Q: What does PBEsol give for Ba2BiO6 [Fm-3m, no. 225]?
A: The longitudinal speed of sound in a polycrystal is 3.021 km/s, the transverse speed of sound in a polycrystal is 1.015 km/s and the elastic Debye temperature is 136.8 K.

Q: What does r²SCAN shifted to the HSE06 gap give for Li4GeIrO6 [C2]?
A: The refractive index at long wavelengths is 2.28, the electronic permittivity is 5.18, the refractive index at 589 nm is 2.11, the birefringence at long wavelengths is 0.533, the birefringence at 589 nm is 1.407 and the onset of direct absorption at 1 per μm is 1.61 eV.

Q: What does r²SCAN+rVV10 give for K4Ce3PmS8 [R-3m]?
A: The energy above hull is 0.0 meV/atom, the density is 3.66 g/cm³ and the net moment without the 4f moments of Pm is 3 μB per formula unit.

Q: What does PBEsol give for SrCaSc4O8 [Amm2]?
A: The mean electron effective mass is 0.78 m_e.

Q: What does r²SCAN+rVV10 give for Cs2CaHgCl6 [Fm-3m, no. 225]?
A: The formation energy is -2.08 eV/atom.

Q: What does HISS give for monoclinic silver carbonate (remark: without LO-TO splitting)?
A: The highest zone-center phonon frequency is 1617 cm-1.

Task: estimate the r²SCAN result for L10 CoPt (remark: without LO-TO splitting).
Answer: highest zone-center phonon frequency 208 cm-1

Task: estimate the r²SCAN+SOC result for Sb4Te3Se3 [Cm] (remark: The undoped crystal's own electrons and holes change the coefficient by 10 μV/K or more up to 10¹⁸ per cm³ at 300 K, up to 10¹⁹ at 600 K and up to 10²⁰ at 900 K, and the second set's often at heavier doping and lower temperature too. Those values hang on the gap, and on giving electrons and holes the same relaxation time. r2SCAN usually makes a gap too narrow. HSE06 gives these bands a gap of 0.06 eV).
Answer: undoped conductivity over relaxation time (best conducting, 300 K) 0.38 ×10¹⁸ per Ω m s, undoped conductivity over relaxation time (best conducting, 600 K) 1.3 ×10¹⁸ per Ω m s, undoped conductivity over relaxation time (best conducting, 900 K) 3.4 ×10¹⁸ per Ω m s, undoped conductivity over relaxation time (second, 300 K) 0.34 ×10¹⁸ per Ω m s, undoped conductivity over relaxation time (second, 600 K) 1.2 ×10¹⁸ per Ω m s and undoped conductivity over relaxation time (second, 900 K) 3.2 ×10¹⁸ per Ω m s

Task: estimate the HSE06 result for beta-LiErO2 (remark: 4f levels left out).
Answer: calculated band gap 5.80 eV

Task: estimate the r²SCAN result for LuYTa2O8 [P2, no. 3].
Answer: lowest optical phonon at the zone centre (negative if imaginary) 103.8 cm⁻¹, mean electronic relative permittivity 4.352 and long-wavelength refractive index (mean over directions) 2.086

Task: estimate the r²SCAN result for Na3AgIn2 [Fd-3m, no. 227].
Answer: reflectance (450 nm) 60 %, reflectance (550 nm) 56 %, reflectance (633 nm) 67 % and reflectance (650 nm) 68 %

Task: estimate the SCAN result for corundum-type titanium(III) oxide.
Answer: volume 10.3 Å³/atom
When it is measured, the volume is 10.44 Å³/atom (diffraction).